crystal, symmetry, method, computed energy band gap [eV], experiment
LaYS₃ (lanthanum yttrium sulfide), R3c, DFT (r2SCAN), 3.0, LaYS3 (P21/m): band gap 2.0 eV (at an unstated temperature)